First-principles data

Compound	Symmetry	Case	Method	Remark	Result	experimental value
magnesium chromate (MgCrO4)	Cmcm	-	GW (G0W0@r2SCAN)	-	theoretical band gap 4.80 eV	-
Pb6B10O21	P-1	Be at the B position (Be_{B}), site 2i at 0.44 0.57 0.8	r2SCAN with HSE06 band edges	further charges may be stable	unpaired electrons (charge 0) 1; unpaired electrons (charge -1) 0.00	-
CaLaCoNbO6	Pc	-	r2SCAN	-	formation energy -2.94 eV/atom	-
RbSr2NCl2	P-3m1	-	r2SCAN+rVV10	-	density 3.75 g/cm³; energy above competing phases 46 meV/atom; cohesive energy 3.90 eV/atom	-
Fe4NiIr7	P-3m1	-	r2SCAN	-	electrons per atom (filled shells, Fe 3d) 6.6; band centre from the Fermi level (filled shells, Fe 3d) -3.18 eV; electrons per atom (filled shells, Ni 3d) 8.7; band centre from the Fermi level (filled shells, Ni 3d) -2.15 eV; electrons per atom (filled shells, Ir 5d) 8.0; band centre from the Fermi level (filled shells, Ir 5d) -3.62 eV	-
stannite-type copper zinc silicon sulfide	-	holes	r2SCAN + spin-orbit coupling	-	Seebeck coefficient at 900 K (doping 1e+18 per cm³) 778 μV/K; Seebeck coefficient at 900 K (doping 1e+19 per cm³) 580 μV/K; Seebeck coefficient at 900 K (doping 1e+20 per cm³) 385 μV/K; Seebeck coefficient at 900 K (doping 1e+21 per cm³) 205 μV/K	-
Sc6FeRh5	Immm	-	r2SCAN	-	elastic constant (C11) 224 GPa; elastic constant (C12) 87.7 GPa; elastic constant (C13) 110 GPa; elastic constant (C22) 249 GPa; elastic constant (C23) 88.0 GPa; elastic constant (C33) 223 GPa	-
A-type yttria	-	-	r2SCAN	-	bulk modulus 152 GPa	Y2O3 (Ia-3): bulk modulus 148.9 GPa (polycrystal, 99.7% dense, ultrasonic)
MnFe4Ni3	C2	-	PET-OMat-S (machine-learned potential)	-	formation energy 0.03 eV/atom	-
bismuth(III) sulfide (Bi2S3)	R-3c	-	r2SCAN+rVV10 and r2SCAN	-	electron Frohlich coupling 0.909; electron polaron binding 28 meV; electron polaron mass 0.36 m_e; hole Frohlich coupling 0.894; hole polaron binding 28 meV; hole polaron mass 0.39 m_e	-
ordered Hg0.25Zn0.75Te	I-42m	temperature: 300	Boltzmann equation in r2SCAN+rVV10	-	mean lattice thermal conductivity in r2SCAN with dispersion forces at 300 K 2.82 W/(m K); lattice thermal conductivity in its worst direction at 300 K by the Boltzmann equation in r2SCAN 2.56 W/(m K); ratio of the best direction's lattice thermal conductivity to the worst's at 300 K by the Boltzmann equation in r2SCAN 1.15; mean width of the phonons, as a share of their frequency, at 300 K by the Boltzmann equation in r2SCAN 1.76 %; share of the lattice thermal conductivity that is tunnelling between modes at 300 K by the Boltzmann equation in r2SCAN 2.99 %	-
SnTc2F8	C2/m	-	r2SCAN+rVV10	-	energy above hull 6 meV/atom; cohesive energy 4.48 eV/atom; density 4.91 g/cm³; formation energy with spin-orbit coupling -2.310 eV/atom	-